Computed values

- Ti2InGe (P63/mmc): r2SCAN volume 19 Å³/atom
- LaCdAsO (P4/nmm): PBE volume 21 Å³/atom
- SrCdSb2 (Pnma): r²SCAN+rVV10 volume 30 Å³/atom
- CdSnP8 (P1): r2SCAN volume 22 Å³/atom
- C15 TaV2, under 6 GPa pressure: PBE volume 15 Å³/atom; vs experimental value: TaV2 (Fd-3m) at ambient pressure: volume 15.29 Å³/atom (diffraction)
- half-Heusler YNiBi: PBEsol volume 22 Å³/atom
- rutile ruthenium(IV) oxide, [110] axis strained uniaxially by +1.5%: r2SCAN volume 10 Å³/atom; vs experimental value: unstrained RuO2 (P42/mnm): volume 10.45 Å³/atom (diffraction)
- Ni3Be2Zn (P4/mmm): r2SCAN volume 10 Å³/atom
- germanium dibromide (Pbcn): optB86b-vdW volume 31 Å³/atom; vs experimental value: GeBr2 (P21/c): volume 30.49 Å³/atom (diffraction)
- δ-AuSn (P63/mmc): PBE volume 24 Å³/atom; vs experimental value: volume 22.35 Å³/atom (diffraction)
- NaAlS2 (R-3m): r2SCAN volume 18 Å³/atom
- CsPt2Hg2 (I4/mmm): r²SCAN+rVV10 volume 25 Å³/atom